First-principles data

Compound	Symmetry	Case	Method	Result	measured
tsumoite (BiTe)	-	-	r2SCAN+rVV10	volume per atom 34.9 Å³ per atom	volume 33.89 Å³/atom (diffraction)
HfZrAs	Pnma	-	DFT-r2SCAN	reflectivity for light of wavelength 450 nm 45 %; reflectivity for light of wavelength 550 nm 48 %; reflectivity for light of wavelength 633 nm 51 %; reflectivity for light of wavelength 650 nm 52 %	-
EuNiH3	Pm-3m	-	DFT-r2SCAN	partial DOS of Eu 5d states at EF per eV and Eu atom 0.21; partial DOS of Eu 4f states at EF per eV and Eu atom 1.44; partial DOS of Ni 3d states at EF per eV and Ni atom 0.37; partial DOS of H 1s states at EF per eV and H atom 0.033	-
CaLaCuAl7	P4mm	-	DFT-r2SCAN	second-order elastic constant C11 119 GPa; second-order elastic constant C12 41.1 GPa; second-order elastic constant C13 55.0 GPa; second-order elastic constant C33 121 GPa; second-order elastic constant C44 50.4 GPa; second-order elastic constant C66 48.2 GPa	-
La4Zn3Bi8	I-42m	-	r2SCAN+rVV10	plasma frequency ωp 4.32 eV; RMS Fermi velocity 8.99 ×10⁵ m/s; resistivity–mean free path product (ρλ) 27.5 ×10⁻¹⁶ Ω m²; plasma frequency along the direction where it is lowest 1.19 eV; plasma frequency along the direction where it is highest 5.22 eV; ρ0λ along the best axis 19.3 ×10⁻¹⁶ Ω m²	-
FrLuMo2O8	P-3m1	-	r2SCAN+U	formation energy -2.51 eV/atom	-
LaPt4Zn	P-6m2	-	DFT-PBEsol	wavenumber of the lowest-lying optical phonon at the Brillouin zone centre (negative if imaginary) 30.06 cm-1	-
Cm3P2S	Immm	-	DFT-r2SCAN	plasma frequency ωp 3.18 eV; RMS Fermi velocity 5.87 ×10⁵ m/s; resistivity–mean free path product (ρλ) 29.4 ×10⁻¹⁶ Ω m²; plasma frequency along the direction where it is lowest 2.36 eV; plasma frequency along the direction where it is highest 3.59 eV; ρ0λ along the best axis 23.5 ×10⁻¹⁶ Ω m²	-
Cr2RuSb6	Pbca	-	r2SCAN+rVV10	maximum on-site magnetic moment 3.27 μB; saturation magnetisation μ_0M_s 0.35 T; magnitude of the spin polarisation of the Fermi-level density of states 13 %; energy of the lowest non-ferromagnetic order relative to the ferromagnetic state 6 meV per magnetic atom	-
ordered ZnS0.4Se0.6	Imm2	under uniaxial strain of -1.2% in the [010] direction	DFT-r2SCAN	volume per atom 21.3 Å³ per atom	-
FeNi3Pt	P-1	-	DFT-r2SCAN	second-order elastic constant C24 -22.9 GPa; second-order elastic constant C25 -13.3 GPa; second-order elastic constant C26 -11.5 GPa; second-order elastic constant C34 10.6 GPa; second-order elastic constant C35 24.4 GPa; second-order elastic constant C36 -27.2 GPa	-
LiHg2TlTe4	I-42m	-	DFT-r2SCAN	Debye temperature from elastic constants 135.8 K	-